DFT results

Crystal	Space group	Method	Volume [Å³ per atom]	expt.
Na₂O₁₂Sn₂W₃	I2₁3	DFT (r2SCAN)	18.1	-
CeS₄Sn₂	Cmcm	DFT (r2SCAN)	24.4	-
AgAlTe2	Ibam	r2SCAN+rVV10	29.0	AgAlTe2 (I-42d): volume = 29.31 Å³/atom (diffraction)
A15 Nb₃Sn	-	DFT (LDA)	17.8	volume = 18.42 Å³/atom (diffraction)
BrINbO	C2	r2SCAN+rVV10	24.9	-
Bi₂K₂SSc₂	I4/mmm	r2SCAN+rVV10	30.9	-
Ag₂Ba₈Pd	C2/m	DFT (r2SCAN)	50.9	-
S₈V₅	C2/m	DFT (r2SCAN)	17.4	-